beta-TaNO (P21/c), at 5 GPa
functional: DFT-HSE06
volume: 10.4 A^3/atom
measured: TaNO (P21/c) at ambient pressure: volume 10.66 Å³/atom (diffraction)

Cu₃AsTe₄ (#31)
functional: r2SCAN+rVV10
volume: 26.0 A^3/atom

GeC (P3m1), at 10 GPa
functional: DFT-r2SCAN
volume: 11.4 A^3/atom

Al₃Ag (#63)
functional: DFT (LDA)
volume: 16.0 A^3/atom

LaPdGe3 (P2/m)
functional: DFT-r2SCAN
volume: 20.9 A^3/atom

Sc2AgLi (Cmcm)
functional: PET-OMat-S (machine-learned potential)
volume: 20.3 A^3/atom

Pt₃V₂ (#139)
functional: DFT-PBEsol
volume: 14.0 A^3/atom

ordered Sn₀.₁₂₅Si₀.₈₇₅ (#8), +0.8% (001) biaxial strain
functional: PET-OMat-S (machine-learned potential)
volume: 22.3 A^3/atom

magnesium cobalt pyrophosphate (MgCoP₂O₇) (#2)
functional: r2SCAN+U
volume: 11.2 A^3/atom

B2 TiPt (#221), at p = 16 GPa
functional: SevenNet-l3i5 (machine-learned potential)
volume: 14.9 A^3/atom
measured: TiPt (Pm-3m) at ambient pressure: volume 16.26 Å³/atom (diffraction)

PdYAs (#189)
functional: DFT-r2SCAN
volume: 19.3 A^3/atom

C₂₄H₃₂CoN₁₀O₁₀ (#2)
functional: r2SCAN+rVV10
volume: 8.9 A^3/atom

lead metastannate (PbSnO₃) (#227), at p = 2 GPa
functional: HISS
volume: 14.4 A^3/atom
measured: PbSnO3 (Fd-3m) at ambient pressure: volume 15.39 Å³/atom (diffraction)

Fr2USe3 (Cmcm)
functional: r2SCAN+rVV10
volume: 41.7 A^3/atom

NiRuMo₂ (#139)
functional: revTPSS
volume: 13.7 A^3/atom

K2Cu2NpTe4 (C2/m)
functional: r2SCAN+rVV10
volume: 29.6 A^3/atom